DFT results

formula; space group; case; measured; functional; remark; result
Fe3Si; Fm-3m; +1.2% uniaxial strain along [001]; unstrained Fe3Si (Fm-3m): volume = 11.24 Å³/atom (diffraction); DFT-HSE06; doubtful; mean atomic volume 11.6 Å3/atom
CrSmTeO6; P-31c; -; -; r²SCAN+U; -; bulk modulus B_0 158 GPa
AlScB3; R-3m; -; -; DFT-r2SCAN; -; mean atomic volume 10.2 Å3/atom
4H-SiC; P63mc; interstitial H; -; DFT-HSE06; -; "(1+/1-) defect level above the top of the valence band 1.78 eV; (1+/1-) defect level below the bottom of the conduction band 1.36 eV"
Ag2InGaTe4; I-4; In vacancy; -; DFT-HSE06; further charges may be stable; "(0/1-) defect level above the top of the valence band 0.33 eV; (0/1-) defect level below the bottom of the conduction band 0.80 eV"
Cu2PtLa8; C2/m; -; -; DFT-r2SCAN; -; "principal component of the electric field gradient at the copper site -2.70 ×10²¹ V/m²; η_Q(Cu) 0.63; absolute value of eQV_zz/h at the copper nucleus 14.4 MHz; highest zero-field quadrupole resonance frequency of the Cu nuclei 7.65 MHz"
InP0.111As0.889; F-43m; random alloy; -; DFT-HSE06; -; "bandgap calculated with spin–orbit coupling (SOC) 0.43 eV; calculated E_g bowing factor 0.08 eV"
Ti2CaBaO6; Pmm2; ε_biax = +2.4% in the (100) plane; -; GW (G0W0 from r²SCAN); -; calculated E_g 4.35 eV
ZnTiF6; R-3; Al on Ti's site; -; r²SCAN with HSE06 band edges; further charges may be stable; "number of singly occupied orbitals in the 0 charge state 1; number of singly occupied orbitals in the -1 charge state 0.00"
Na2KP(100) slab; Pmmn; thickness t = 4.9 Å; -; DFT-r2SCAN; -; surface energy 0.39 J m-2
PtK3HS2O6Cl2; Cmc21; -; -; DFT-r2SCAN; -; E_form -1.62 eV per atom
MnCaKCl6; C2/c; -; -; DFT-HSE06; -; calculated E_g 1.81 eV